Simulation summary

In the lab, BiB3O6 (C2) shows a highest zone-centre phonon of 1484 cm⁻¹ (single crystal, 300 K, polarized infrared reflectivity). We ran r²SCAN on bismuth triborate (space group P2/c) (remark: without LO-TO splitting) and found that its highest zone-center phonon frequency is 1496 cm⁻¹.
When ScKTe$_2$ (space group R$\bar{3}$m) is calculated with PET-MAD-S 1.6 (machine-learned potential) (remark: without LO-TO splitting), the highest zone-center phonon frequency is 247 cm⁻¹.
Measurements on Cs2SiF6 (Fm-3m) find a highest zone-centre phonon of 723 cm⁻¹ (powder, infrared absorption in Nujol mull). We ran GGA-PBEsol on cesium fluorosilicate (space group Fm$\bar{3}$m) (remark: without LO-TO splitting) and found that its highest zone-center phonon frequency is 710 cm⁻¹.
We ran GGA-PBEsol on NiAs-type nickel bismuthide (space group P6$_3$/mmc) (remark: without LO-TO splitting) and found that its highest zone-center phonon frequency is 219 cm⁻¹.
We ran GGA-PBE on BaAlGa (space group P-6m2) (remark: without LO-TO splitting) and found that its highest zone-center phonon frequency is 258 cm⁻¹.
We ran PET-OMAD-S (machine-learned potential) on wurtzite MgTe (space group P63mc) (remark: without LO-TO splitting) and found that its highest zone-center phonon frequency is 259 cm⁻¹.
We ran SevenNet-0 (machine-learned potential) on Hf$_2$CO (space group R3m) (remark: doubtful: it relaxed to a cell whose proportions differ from the given one's by over 8%; without LO-TO splitting) and found that its highest zone-center phonon frequency is 514 cm⁻¹.
When Na$_2$KB$_3$O$_6$ (space group P1) is calculated with r²SCAN (remark: without LO-TO splitting), the highest zone-center phonon frequency is 1569 cm⁻¹.
We ran GGA-PBEsol on CaPbF6 (space group Fm-3m) (remark: without LO-TO splitting) and found that its highest zone-center phonon frequency is 564 cm⁻¹.
When Sn$_2$CuPd (space group P$\bar{3}$m1) is calculated with GGA-PBEsol (remark: without LO-TO splitting), the highest zone-center phonon frequency is 222 cm⁻¹.
We ran PET-OMAD-S (machine-learned potential) on Sb$_4$C$_3$ (space group R$\bar{3}$m) (remark: without LO-TO splitting) and found that its highest zone-center phonon frequency is 558 cm⁻¹.
We ran GGA-PBEsol on Mo2SiP (space group P-6m2) (remark: without LO-TO splitting) and found that its highest zone-center phonon frequency is 451 cm⁻¹.
We ran r²SCAN on Ru$_2$MoTiAs$_2$ (space group R3m) (remark: without LO-TO splitting) and found that its highest zone-center phonon frequency is 280 cm⁻¹.
We ran GGA-PBEsol on AgAuInSb (space group P3m1) (remark: without LO-TO splitting) and found that its highest zone-center phonon frequency is 178 cm⁻¹.
In the lab, LaPO4 (P21/c) shows a highest zone-centre phonon of 1092 cm⁻¹ (powder, 295 K, infrared absorption). When zircon-type lanthanum phosphate is calculated with PET-OMAD-S (machine-learned potential) (remark: without LO-TO splitting), the highest zone-center phonon frequency is 988 cm⁻¹.
We ran r2SCAN+rVV10 on TlF (space group Pmmn) (remark: without LO-TO splitting) and found that its highest zone-center phonon frequency is 215 cm⁻¹.